Computed values

ordered Cs1.5Na0.5CO3 in P-3m1, #164; r²SCAN; calculated E_g (direct): 4.03 eV
Cu3 Nb1 Te4 in P-42m, #111; HSE; calculated E_g (direct): 1.43 eV; calculated SOC-corrected band gap: 1.12 eV
Ce1 O8 Tl1 W2 in C2/c, #15; r²SCAN+U; calculated E_g (direct): 1.20 eV; calculated SOC-corrected band gap: 1.07 eV
As2 Ba2 Ge1 in P2_1/c, #14; HSE; calculated E_g (direct): 1.18 eV
Be1 H3 O5 P1 in Pna2_1, #33; HSE; calculated E_g (direct): 7.51 eV; calculated SOC-corrected band gap: 7.51 eV
ReO3-type scandium trifluoride; GW (G0W0 from r²SCAN); calculated E_g (direct): 12.22 eV; spectral weight of the quasiparticle peak at the VBM: 0.78; quasi-particle pole strength at the conduction band bottom: 0.82
Bi1 Br4 In1 in C2/c, #15; r²SCAN+rVV10; calculated E_g (direct): 2.20 eV; calculated SOC-corrected band gap: 1.39 eV
cubic europium titanium oxide; HSE; calculated E_g (direct): 0.62 eV
Cs2 Cu1 P1 in Cmcm, #63; HSE; calculated E_g (direct): 1.83 eV; calculated SOC-corrected band gap: 1.63 eV
Ag2Bi2US6 in C2/m; HSE; calculated E_g (direct): 1.78 eV
Mg6 Mn1 Se8 in Fm-3m, #225; r²SCAN; calculated E_g (direct): 0.75 eV
Al1 As2 Li1 Na2 in Ibam, #72; r²SCAN; calculated E_g (direct): 2.11 eV
PbCl4 (plumbic chloride) in C2/c, #15; HSE; calculated E_g (direct): 2.94 eV; calculated SOC-corrected band gap: 2.93 eV; calculated lowest direct bandgap including spin-orbit interaction: 2.93 eV
C19H15N3 in P-1, #2; HSE; calculated E_g (direct): 3.79 eV; calculated SOC-corrected band gap: 3.75 eV
CoNb2O6 (cobalt niobate) in P4_2/mnm, #136; r²SCAN+U; calculated E_g (direct): 2.44 eV
Ba5 N1 O18 Re3 in P6_3cm, #185; r²SCAN; calculated E_g (direct): 2.80 eV; calculated SOC-corrected band gap: 2.78 eV
orthorhombic scandium molybdate; HSE; calculated E_g (direct): 5.25 eV; calculated SOC-corrected band gap: 5.14 eV
ordered ZnSe0.8S0.2 in R3m, #160; r²SCAN; calculated E_g (direct): 1.88 eV [experiment: ZnSe0.8S0.2 (P63mc): band gap 2.84 eV (nanostructure, UV-vis absorption edge)]
CaMg2N2 (calcium magnesium nitride) in P-3m1, #164; HSE; calculated E_g (direct): 3.26 eV; calculated SOC-corrected band gap: 3.26 eV [experiment: band gap 3.2 eV (trigonal P-3m1, powder, 300 K, diffuse reflectance), band gap 3.25 eV (powder, optical reflectance)]
BaYAlS4 in P21/m; HSE; calculated E_g (direct): 2.93 eV; calculated SOC-corrected band gap: 2.73 eV
Cl6 Na2 Rb1 Tl3 in C2/m, #12; HSE; calculated E_g (direct): 4.41 eV; calculated SOC-corrected band gap: 4.00 eV; calculated lowest direct bandgap including spin-orbit interaction: 4.20 eV
rhombohedral arsenic; r²SCANh (remark: it relaxed far from the starting structure); calculated E_g (direct): 1.77 eV [experiment: As (Cmce): band gap 0.29 eV (quoted from a scanning tunnelling study)]
Co1 O6 Te1 Ti1 in P-31c, #163; HSE; calculated E_g (direct): 3.54 eV; calculated SOC-corrected band gap: 3.46 eV
Fe3RuS8 in P2/m; HSE; calculated E_g (direct): 2.70 eV; calculated SOC-corrected band gap: 2.13 eV